Simulation summary

With r²SCAN, we obtain for CaAu6In2 (space group C2/m) a minimum Au–Au interatomic distance of 2.81 Å, an Au–In nearest-neighbor distance of 2.83 Å and a Ca–Au nearest-neighbor distance of 3.02 Å.

With r²SCAN, we obtain for CoPt (space group Cmcm, #63) a CIELAB lightness of 85, a colour parameter a* of 3, a CIELAB yellow-blue coordinate b* of 0.00 and a CIE 1976 a,b chroma of 3.

With r²SCAN, we obtain for Hf2Rh2Ag (space group P4/mbm, #127) an atomic volume of 18 Å³/atom.

Calculations on Y3Zn (space group P4/mmm, #123) with r²SCAN yield a bulk modulus K of 45 GPa.

With GGA-PBEsol, we obtain for BiScO3 (space group R3c, #161) a highest Gamma-point phonon wavenumber of the calculated cell of 650.2 cm-1.

With GGA-PBEsol, we obtain for a neutral missing Ir atom (VIr) (site 1 of 3) in La2Ir5B4 (space group Fmmm, #69) (33 atoms per supercell) a density of states N(E) averaged over approximately EF ± 0.4 eV of 0.270 states/eV per atom.

With r²SCAN+U shifted to the HSE06 gap, we obtain for LiCoFeO4 (space group Imma, #74) a long-wavelength limit of the optical refractive index n∞ of 2.39, an ion-clamped dielectric constant of 5.70, a refractive index at 589 nm of 2.53, a zero-frequency electronic birefringence Δn(0) of 0.127, an optical birefringence at 589 nm of 0.169 and an Abbe's number of 11.

With r²SCAN+rVV10, we obtain for CsYZnTe3 (space group Cmcm, #63) (for T = 300 K) a median free path ℓ of the phonons that carry heat of 12 nm, a median group velocity vg of the heat carriers of 1.4 km/s and a median lifetime of the phonons responsible for heat conduction of 9.5 ps.

Calculations on electron transport in low quartz (SiO2) with r²SCAN + spin-orbit coupling yield a thermopower at 600 K for a doping level of 1e+18 cm⁻³ of -494 μV K⁻¹, a thermopower at 600 K for a doping level of 1e+19 cm⁻³ of -298 μV K⁻¹ and a thermopower at 600 K for a doping level of 1e+20 cm⁻³ of -124 μV K⁻¹.

Calculations on Pd2Ag5Au5 (space group C2/m) with r²SCAN yield a real part ε1 of the complex permittivity for 633 nm light of -11 and an ε2 at 633 nm of 10.

With r²SCAN, we obtain for Mg2Cu (space group Fddd, #70) an energy below which phonons contribute half of the electrical resistivity at 77 K of 15 meV.

Calculations on La8IrSe4S3 (space group R-3m, #166) with r²SCAN+rVV10 yield an elastic constant C11 of 121 GPa, an elastic constant C12 of 48.2 GPa, an elastic constant C13 of 56.7 GPa, an elastic constant C33 of 113 GPa, an elastic constant C44 of 48.1 GPa and an elastic constant C14 of -14.2 GPa.

With r²SCAN+rVV10, we obtain for C13H10N2O4 (space group P21) an energy separation ΔE to the next valence band of 0.04 eV.

Calculations on ZnSnGe2O6 (space group C2/c) with HSE yield a theoretical minimum direct energy gap of 3.42 eV, a theoretical band-gap energy (incl. SOC) of 3.32 eV and a theoretical minimum vertical band gap in the presence of SOC of 3.41 eV.

With r²SCAN, we obtain for MnPdCu2 (space group P4/mmm, #123) a worst-axis ρ0λ of 17.5 ×10⁻¹⁶ Ω m² and a degree of transport spin polarisation of 41 %.

With r²SCAN+rVV10, we obtain for MnGeAsO (space group P4/nmm, #129) a plasma energy ħω_p of 2.89 eV, a root-mean-square Fermi velocity of 3.78 ×10⁵ m/s, a ρλ of 22.8 ×10⁻¹⁶ Ω m², a lowest plasma frequency ωp of 0.70 eV, a largest intraband plasma frequency of 3.51 eV and a ρ × λ (best axis) of 15.6 ×10⁻¹⁶ Ω m².

With r²SCAN with HSE06 band edges, we obtain for Mg on Cu's site in BaCuScS3 (space group Cmcm) (in the growth that favours it most) a defect formation energy E^f for a mid-gap Fermi level of 0.36 eV.

Calculations on WSi2(101)/LaSeF(10-10) with r²SCAN+rVV10 (remark: this method failed a lab check: work of separation) yield a W_sep of 0.45 J m⁻².

When NH4LiSO4 (Pna21) is measured, the density is 1.896 g/cm³ (II, 298 K, X-ray). Calculations on NH4LiSO4 (space group Pna2_1, #33) with r²SCAN yield a hull distance of 0.0 meV/atom, an energy of cohesion of 3.99 eV per atom and a crystallographic density Dx of 1.92 g/cc.

Calculations on FrRuF6 (space group R-3, #148) with GGA-PBEsol yield a formation enthalpy of -2.1 eV per atom.

Calculations on HfTi2Zn (space group P4/mmm, #123) with r²SCAN yield a real part ε1 of the complex permittivity for 633 nm light of -4.3 and an ε2 at 633 nm of 24.

Calculations on AgTaMoO6 (space group P-31c, #163) with r²SCAN yield a Bader partial charge averaged over Ag sites of 0.87 e, a Bader partial charge averaged over Ta sites of 2.99 e, a Bader partial charge averaged over Mo sites of 2.82 e and a Bader partial charge averaged over O sites of -1.11 e.

Calculations on Sr2SnS3F2 (space group Pnma, #62) with r²SCAN yield an electric field gradient Vzz at F of -0.24 ×10²¹ V/m² and an asymmetry parameter of the electric field gradient at F of 0.06.

Calculations on MnCoNi2 (space group Pmmm, #47) (ε_biax = +1.5% in the (001) plane, all other strains zero) with DFT-LDA yield a density of states N(E) averaged over approximately EF ± 0.4 eV of 1.376 states/eV per atom and a maximum site-projected spin moment of 2.672 μB.

With r²SCAN + spin-orbit coupling, we obtain for electron transport in cubic perovskite KCdF3 a thermopower at 300 K for a doping level of 1e+18 cm⁻³ of -397 μV K⁻¹, a thermopower at 300 K for a doping level of 1e+19 cm⁻³ of -207 μV K⁻¹ and a thermopower at 300 K for a doping level of 1e+20 cm⁻³ of -65 μV K⁻¹.

With optPBE-vdW, we obtain for Ga3Al3As2Sb4 (space group P3m1) (-1.6% biaxial strain in the (10-10) plane) an atomic volume of 28 Å³/atom.

Calculations on La2Rh3AuAs4 (space group P-4m2, #115) with r²SCAN yield a crystallographic density Dx of 9.34 g/cc.

With r²SCAN+rVV10 with HSE06 band edges, we obtain for a Mg-on-Cu substitution (MgCu) in CuGaTeSe (space group Cc, #9) (defect formation energy minimized over growth conditions) a formation energy E_f of the defect with charge +1 for a Fermi level at the top of the valence band of 0.19 eV, a formation energy E_f of the defect with charge 0 for a Fermi level at the top of the valence band of 1.54 eV and a formation energy E_f of the defect with charge -1 for a Fermi level at the top of the valence band of 3.08 eV.

Calculations on Co2NiSi2 (space group Pmma, #51) with r²SCAN yield an imaginary part of the interband dielectric function at 3 eV of 9.9 and an imaginary part of the interband dielectric function at 5 eV of 9.3.

When MnGe (P213) is measured, the ordered moment is 1.81 μB (for Mn, in a model of a helix of constant moment, at 1.8 K, by neutron diffraction, on a powder). Calculations on MnGe (space group P213) (spins up-up-down-down) with PBEsol+SOC yield a density of states N(E) averaged over approximately EF ± 0.2 eV of 1.119 states/eV per atom, a maximum site-projected spin moment of 1.141 μB, a maximum absolute site-resolved orbital moment m_orb of 0.019 μB and an energy relative to the solution from a ferromagnetic initial guess of 73.67 meV per Mn atom.

With r²SCAN+U, we obtain for FeHPO4 (space group Pnma, #62) a hull distance of 57 meV/atom and a crystallographic density Dx of 3.46 g/cc.

With r²SCAN, we obtain for Ta4NiGa (100) (space group P4/mcc, #124) (alternative termination, non-spin-polarized) a surface energy σ of 2.9 J m⁻².